Simulation summary

| crystal | symmetry | lab value | method | result |
|---|---|---|---|---|
| FePt₈Cu₂ | C2/m, no. 12 | - | r2SCAN meta-GGA | largest spin moment within a sphere 3.53 μB |
| V₆RuRh₅ | P2/m, no. 10 | - | r2SCAN meta-GGA | largest spin moment within a sphere 0.70 μB |
| MgMnIr₂ | P4/mmm, no. 123 | - | r2SCAN meta-GGA | largest spin moment within a sphere 3.57 μB |
| Y₃CrB₇ | Cmcm, no. 63 | - | r2SCAN meta-GGA | largest spin moment within a sphere 1.63 μB |
| RbCuMoCl₆ | C2, no. 5 | - | r²SCAN+U+rVV10 | largest spin moment within a sphere 2.09 μB |
| Ca₂Tc₃O₈ | C2/m, no. 12 | - | r2SCAN meta-GGA | largest spin moment within a sphere 1.71 μB |
| Co₂PdPtGe₂ | P4mm, no. 99 | - | r2SCAN meta-GGA | largest spin moment within a sphere 1.20 μB |
| MnIr₂Al₈ | Immm, no. 71 | - | r2SCAN meta-GGA | largest spin moment within a sphere 2.58 μB |
| Mn₄CuZnN₂ | Amm2, no. 38 | - | r2SCAN meta-GGA | largest spin moment within a sphere 3.18 μB; best other order less best altermagnet -241 meV per magnetic atom |
| Mo₂(PO₄)₃ | P1̄, no. 2 | - | r²SCAN+U | largest spin moment within a sphere 1.12 μB |
| Sr₂CoSbO₆ | I4/mmm, no. 139 | - | r²SCAN+U | largest spin moment within a sphere 2.98 μB |
| Fe2O(SO4)2 | C2/m | - | r²SCAN+U | largest spin moment within a sphere 3.98 μB |
| Li₂PuZr₂S₆ | C2/m, no. 12 | - | r2SCAN meta-GGA | largest spin moment within a sphere 4.78 μB |
| Ag₂(PF₆)F₂ | P3̄m1, no. 164 | - | r2SCAN meta-GGA | largest spin moment within a sphere 0.29 μB |
| Sr₂Fe₃O₃S₂ | Pbam, no. 55 | ordered moment 3.75 μB (for Fe, 2 K, neutron powder diffraction) | r2SCAN meta-GGA | largest spin moment within a sphere 3.18 μB; best other order less best altermagnet -45 meV per magnetic atom |
| SrCrIrP₂ | I4̄m2, no. 119 | - | r2SCAN meta-GGA | largest spin moment within a sphere 2.42 μB |